Simulation summary

In experiments on AlN (P63mc), the linear thermal expansion coefficient is 4.2 10⁻⁶/K (hexagonal), the heat capacity is 30.4 J/(mol K) and the standard entropy is 20.2 J/(mol K) (298.15 K, evaluated compilation). When 2H-AlN is calculated with PET-OMAD-S (machine-learned potential), the directionally averaged linear coefficient of thermal expansion (CTE) at 300 K is 3.359 ppm/°C, the mode-averaged Grüneisen parameter at T = 300 K is 0.799, the heat capacity at 300 K under constant pressure is 30.80 J/(mol K) and the entropy at 298.15 K is 21.12 J/(mol K).

We ran PBEsol on HgIn2Se4 (space group I-4) and found that its directionally averaged linear coefficient of thermal expansion (CTE) at 300 K is 8.993 ppm/°C, its mode-averaged Grüneisen parameter at T = 300 K is 0.557, its heat capacity at 300 K under constant pressure is 169.12 J/(mol K) and its entropy at 298.15 K is 305.06 J/(mol K).

We ran r2SCAN on CrB4 (space group Pnnm) and found that its directionally averaged linear coefficient of thermal expansion (CTE) at 300 K is 4.898 ppm/°C, its mode-averaged Grüneisen parameter at T = 300 K is 1.316, its heat capacity at 300 K under constant pressure is 69.10 J/(mol K) and its entropy at 298.15 K is 38.655 J/(mol K).

Experiment gives MgSe (Fm-3m) a heat capacity of 47.98 J/(mol K) (rock salt, 298 K) and a standard entropy of 62.76 J/(mol K) (rock salt, 298 K). When B1 MgSe is calculated with PBEsol, the directionally averaged linear coefficient of thermal expansion (CTE) at 300 K is 16.75 ppm/°C, the mode-averaged Grüneisen parameter at T = 300 K is 1.706, the heat capacity at 300 K under constant pressure is 48.24 J/(mol K) and the entropy at 298.15 K is 66.22 J/(mol K).

We ran PBEsol on half-Heusler TiPtGe (space group F-43m) and found that its directionally averaged linear coefficient of thermal expansion (CTE) at 300 K is 6.978 ppm/°C, its mode-averaged Grüneisen parameter at T = 300 K is 1.588, its heat capacity at 300 K under constant pressure is 69.96 J/(mol K) and its entropy at 298.15 K is 91.05 J/(mol K).

In experiments on BAs (F-43m), the linear thermal expansion coefficient is 4.2 10⁻⁶/K (298 K, X-ray diffraction) and the standard entropy is 31.5 J/(mol K) (298 K). In experiments on BAs (cubic, F-43m), the Grüneisen parameter is 0.82. In experiments on BAs (zincblende, F-43m), the heat capacity is 31.4 J/(mol K) (300 K). When wurtzite BAs (space group P6<sub>3</sub>mc) is calculated with PBEsol, the directionally averaged linear coefficient of thermal expansion (CTE) at 300 K is 3.698 ppm/°C, the mode-averaged Grüneisen parameter at T = 300 K is 0.750, the heat capacity at 300 K under constant pressure is 34.36 J/(mol K) and the entropy at 298.15 K is 31.88 J/(mol K).

In experiments on Ge (Fd-3m), the linear thermal expansion coefficient is 5.8 10⁻⁶/K (300 K), the Grüneisen parameter is 0.72 (298 K) and the heat capacity is 22.5 J/(mol K) (historical 1886 measurement). In experiments on Ge (cubic, Fd-3m), the standard entropy is 31.1 J/(mol K) (298 K). We ran PET-OMAD-S (machine-learned potential) on hexagonal-diamond Ge (space group P63/mmc) and found that its directionally averaged linear coefficient of thermal expansion (CTE) at 300 K is 10.43 ppm/°C, its mode-averaged Grüneisen parameter at T = 300 K is 1.146, its heat capacity at 300 K under constant pressure is 23.43 J/(mol K) and its entropy at 298.15 K is 33.28 J/(mol K).

When Pt<sub>4</sub>In<sub>7</sub>Sn (space group P-43m) is calculated with r2SCAN, the directionally averaged linear coefficient of thermal expansion (CTE) at 300 K is 11.90 ppm/°C, the mode-averaged Grüneisen parameter at T = 300 K is 2.057, the heat capacity at 300 K under constant pressure is 301.3 J/(mol K) and the entropy at 298.15 K is 515.0 J/(mol K).

When Pd<sub>2</sub>SO (space group Fmmm) is calculated with PET-OMAD-S (machine-learned potential), the directionally averaged linear coefficient of thermal expansion (CTE) at 300 K is 9.574 ppm/°C, the mode-averaged Grüneisen parameter at T = 300 K is 1.288, the heat capacity at 300 K under constant pressure is 85.56 J/(mol K) and the entropy at 298.15 K is 103.64 J/(mol K).

Experimentally, BP (F-43m) has a linear thermal expansion coefficient of 3.65 10⁻⁶/K (zincblende), a heat capacity of 30.25 J/(mol K) (zincblende, 298.15 K) and a standard entropy of 6.4 cal/(mol K) (cubic, 298 K). We ran PBEsol on zinc-blende BP (space group F-43m) and found that its directionally averaged linear coefficient of thermal expansion (CTE) at 300 K is 2.885 ppm/°C, its mode-averaged Grüneisen parameter at T = 300 K is 0.696, its heat capacity at 300 K under constant pressure is 29.38 J/(mol K) and its entropy at 298.15 K is 19.814 J/(mol K).

Experiment gives CaF2 (Fm-3m) a linear thermal expansion coefficient of 19 10⁻⁶/K (293 K), a Grüneisen parameter of 1.839 (fluorite, 295.5 K, pulse ultrasonic), a heat capacity of 66.9 J/(mol K) (fluorite, single crystal, 296.5 K) and a standard entropy of 68.87 J/(mol K). When alpha-CaF<sub>2</sub> is calculated with PET-OMAD-S (machine-learned potential), the directionally averaged linear coefficient of thermal expansion (CTE) at 300 K is 19.09 ppm/°C, the mode-averaged Grüneisen parameter at T = 300 K is 1.744, the heat capacity at 300 K under constant pressure is 67.77 J/(mol K) and the entropy at 298.15 K is 69.03 J/(mol K).

In experiments on ZnGa2Se4 (phase not stated), the heat capacity is 166.6 J/(mol K) (300 K, smoothed values). We ran PET-OMAD-S (machine-learned potential) on defect chalcopyrite ZnGa2Se4 (space group I-4) and found that its directionally averaged linear coefficient of thermal expansion (CTE) at 300 K is 10.66 ppm/°C, its mode-averaged Grüneisen parameter at T = 300 K is 0.784, its heat capacity at 300 K under constant pressure is 166.53 J/(mol K) and its entropy at 298.15 K is 254.66 J/(mol K).

As measured, Y (P63/mmc) has a Grüneisen parameter of 1 (295 K, from tabulated expansion) and a heat capacity of 26.5 J/(mol K) (298.15 K, evaluated compilation). As measured, Y (SOL-A, P63/mmc) has a standard entropy of 10.62 cal/(mol K) (298 K). As measured, Y (hexagonal, P63/mmc) has a linear thermal expansion coefficient of 10.8 10⁻⁶/K. We ran PET-OMAD-S (machine-learned potential) on face-centered cubic Y and found that its directionally averaged linear coefficient of thermal expansion (CTE) at 300 K is 12.27 ppm/°C, its mode-averaged Grüneisen parameter at T = 300 K is 1.022, its heat capacity at 300 K under constant pressure is 24.72 J/(mol K) and its entropy at 298.15 K is 44.29 J/(mol K).

We ran r2SCAN on ordered SiTe<sub>1.5</sub>S<sub>0.5</sub> (space group C2) and found that its directionally averaged linear coefficient of thermal expansion (CTE) at 300 K is 10.37 ppm/°C, its mode-averaged Grüneisen parameter at T = 300 K is 0.481, its heat capacity at 300 K under constant pressure is 67.62 J/(mol K) and its entropy at 298.15 K is 106.74 J/(mol K).

We ran PBEsol on InPd (space group Pm-3m) and found that its directionally averaged linear coefficient of thermal expansion (CTE) at 300 K is 17.50 ppm/°C, its mode-averaged Grüneisen parameter at T = 300 K is 3.005, its heat capacity at 300 K under constant pressure is 51.46 J/(mol K) and its entropy at 298.15 K is 88.06 J/(mol K).

Experimentally, CaWO4 (I41/a) has a linear thermal expansion coefficient of 14.1 10⁻⁶/K (scheelite, polycrystal, 298 to 1123 K, dilatometry), a Grüneisen parameter of 1.177 (tetragonal, 293 K, Hill average of measured adiabatic single-crystal elastic constants), a heat capacity of 116 J/(mol K) (scheelite, 292 to 323 K) and a standard entropy of 126.4 J/(mol K) (298.15 K, evaluated compilation). We ran r2SCAN on tetragonal CaWO<sub>4</sub> and found that its directionally averaged linear coefficient of thermal expansion (CTE) at 300 K is 10.59 ppm/°C, its mode-averaged Grüneisen parameter at T = 300 K is 1.132, its heat capacity at 300 K under constant pressure is 113.58 J/(mol K) and its entropy at 298.15 K is 124.74 J/(mol K).

We ran PET-OMAD-S (machine-learned potential) on Zr<sub>2</sub>HfGeO<sub>8</sub> (space group I-4) and found that its directionally averaged linear coefficient of thermal expansion (CTE) at 300 K is 6.487 ppm/°C, its mode-averaged Grüneisen parameter at T = 300 K is 1.401, its heat capacity at 300 K under constant pressure is 225.5 J/(mol K) and its entropy at 298.15 K is 212.5 J/(mol K).

We ran PET-OMAD-S (machine-learned potential) on Al<sub>3</sub>As<sub>2</sub>N (space group Cmc2<sub>1</sub>) and found that its directionally averaged linear coefficient of thermal expansion (CTE) at 300 K is 4.341 ppm/°C, its mode-averaged Grüneisen parameter at T = 300 K is 0.663, its heat capacity at 300 K under constant pressure is 122.58 J/(mol K) and its entropy at 298.15 K is 135.12 J/(mol K).

We ran PBEsol on Pd3Pb (space group Pm-3m) and found that its directionally averaged linear coefficient of thermal expansion (CTE) at 300 K is 12.99 ppm/°C, its mode-averaged Grüneisen parameter at T = 300 K is 2.533, its heat capacity at 300 K under constant pressure is 100.36 J/(mol K) and its entropy at 298.15 K is 163.28 J/(mol K).

Measurements on CuO (C2/c) find a linear thermal expansion coefficient of 9.3 10⁻⁶/K (mean), a heat capacity of 42.3 J/(mol K) (298.15 K, evaluated compilation) and a standard entropy of 42.6 J/(mol K) (298 K). We ran r2SCAN on CuO (space group P42/mmc) and found that its directionally averaged linear coefficient of thermal expansion (CTE) at 300 K is 3.714 ppm/°C, its mode-averaged Grüneisen parameter at T = 300 K is 0.538, its heat capacity at 300 K under constant pressure is 41.36 J/(mol K) and its entropy at 298.15 K is 44.80 J/(mol K).

When YScPt2Sb2 (space group P-4m2) is calculated with PET-OMAD-S (machine-learned potential), the directionally averaged linear coefficient of thermal expansion (CTE) at 300 K is 10.25 ppm/°C, the mode-averaged Grüneisen parameter at T = 300 K is 1.921, the heat capacity at 300 K under constant pressure is 145.68 J/(mol K) and the entropy at 298.15 K is 221.88 J/(mol K).

We ran r2SCAN on chalcopyrite CuBS<sub>2</sub> and found that its directionally averaged linear coefficient of thermal expansion (CTE) at 300 K is 8.024 ppm/°C, its mode-averaged Grüneisen parameter at T = 300 K is 1.294, its heat capacity at 300 K under constant pressure is 78.76 J/(mol K) and its entropy at 298.15 K is 81.60 J/(mol K).

We ran PET-OMAD-S (machine-learned potential) on Y3ScP4 (space group Pm-3m) and found that its directionally averaged linear coefficient of thermal expansion (CTE) at 300 K is 5.803 ppm/°C, its mode-averaged Grüneisen parameter at T = 300 K is 0.895, its heat capacity at 300 K under constant pressure is 182.88 J/(mol K) and its entropy at 298.15 K is 221.04 J/(mol K).

We ran PET-OMAD-S (machine-learned potential) on antifluorite K<sub>2</sub>Se (space group Fm-3m) and found that its directionally averaged linear coefficient of thermal expansion (CTE) at 300 K is 29.89 ppm/°C, its mode-averaged Grüneisen parameter at T = 300 K is 1.373, its heat capacity at 300 K under constant pressure is 76.05 J/(mol K) and its entropy at 298.15 K is 135.72 J/(mol K).

Experiment gives SiC (F-43m) a linear thermal expansion coefficient of 4.7 10⁻⁶/K (β), a heat capacity of 27 J/(mol K) (3C, 298 K) and a standard entropy of 16.6 J/(mol K) (cubic, 298 K). Experiment gives SiC (phase not stated) a Grüneisen parameter of 0.76 (300 K). We ran PBEsol on 3C-SiC (space group F-43m) and found that its directionally averaged linear coefficient of thermal expansion (CTE) at 300 K is 2.344 ppm/°C, its mode-averaged Grüneisen parameter at T = 300 K is 0.712, its heat capacity at 300 K under constant pressure is 27.30 J/(mol K) and its entropy at 298.15 K is 17.028 J/(mol K).

When NiAu<sub>3</sub>In<sub>8</sub> (space group Pm-3m) is calculated with PET-OMAD-S (machine-learned potential), the directionally averaged linear coefficient of thermal expansion (CTE) at 300 K is 17.11 ppm/°C, the mode-averaged Grüneisen parameter at T = 300 K is 2.039, the heat capacity at 300 K under constant pressure is 301.4 J/(mol K) and the entropy at 298.15 K is 537.5 J/(mol K).

Experimentally, CaTe (Fm-3m) has a standard entropy of 80.8 J/(mol K) (B1, 298.15 K). When rock-salt CaTe (space group Fm-3m) is calculated with PET-OMAD-S (machine-learned potential), the directionally averaged linear coefficient of thermal expansion (CTE) at 300 K is 13.72 ppm/°C, the mode-averaged Grüneisen parameter at T = 300 K is 1.309, the heat capacity at 300 K under constant pressure is 49.00 J/(mol K) and the entropy at 298.15 K is 80.66 J/(mol K).

When MgAuSb (space group F-43m) is calculated with r2SCAN, the directionally averaged linear coefficient of thermal expansion (CTE) at 300 K is 14.45 ppm/°C, the mode-averaged Grüneisen parameter at T = 300 K is 1.960, the heat capacity at 300 K under constant pressure is 73.98 J/(mol K) and the entropy at 298.15 K is 118.89 J/(mol K).

When MgCdSe2 (space group P-4m2) is calculated with PET-OMAD-S (machine-learned potential), the directionally averaged linear coefficient of thermal expansion (CTE) at 300 K is 4.763 ppm/°C, the mode-averaged Grüneisen parameter at T = 300 K is 0.482, the heat capacity at 300 K under constant pressure is 94.52 J/(mol K) and the entropy at 298.15 K is 156.08 J/(mol K).

Measurements on BeTe (F-43m) find a linear thermal expansion coefficient of 7.66 10⁻⁶/K (300 K, handbook value). We ran PBEsol on wurtzite BeTe (space group P63mc) and found that its directionally averaged linear coefficient of thermal expansion (CTE) at 300 K is 7.341 ppm/°C, its mode-averaged Grüneisen parameter at T = 300 K is 0.858, its heat capacity at 300 K under constant pressure is 41.30 J/(mol K) and its entropy at 298.15 K is 53.00 J/(mol K).

We ran PET-OMAD-S (machine-learned potential) on ordered Hf<sub>0.5</sub>Zr<sub>0.5</sub>C (space group P4/mmm) and found that its directionally averaged linear coefficient of thermal expansion (CTE) at 300 K is 5.268 ppm/°C, its mode-averaged Grüneisen parameter at T = 300 K is 1.397, its heat capacity at 300 K under constant pressure is 38.44 J/(mol K) and its entropy at 298.15 K is 38.06 J/(mol K).

When fluorite-type PtAl<sub>2</sub> (space group Fm-3m) is calculated with PET-OMAD-S (machine-learned potential), the directionally averaged linear coefficient of thermal expansion (CTE) at 300 K is 8.027 ppm/°C, the mode-averaged Grüneisen parameter at T = 300 K is 1.455, the heat capacity at 300 K under constant pressure is 68.64 J/(mol K) and the entropy at 298.15 K is 86.52 J/(mol K).